* Zr2VCN2 (P3m1): PET-OMAD-S (machine-learned potential) modulus of rigidity (Hill average) 147.9 GPa, E_VRH 370.5 GPa, second-order elastic constant C11 425.2 GPa, second-order elastic constant C12 140.6 GPa, second-order elastic constant C13 175.8 GPa, second-order elastic constant C33 409.4 GPa
* rock-salt zirconium(III) nitride (Fm-3m), -3% equibiaxial strain in (001): RPBE atomic volume 11.7 Å³/atom; vs lab value: unstrained ZrN (Fm-3m): volume = 11.99 Å³/atom (diffraction)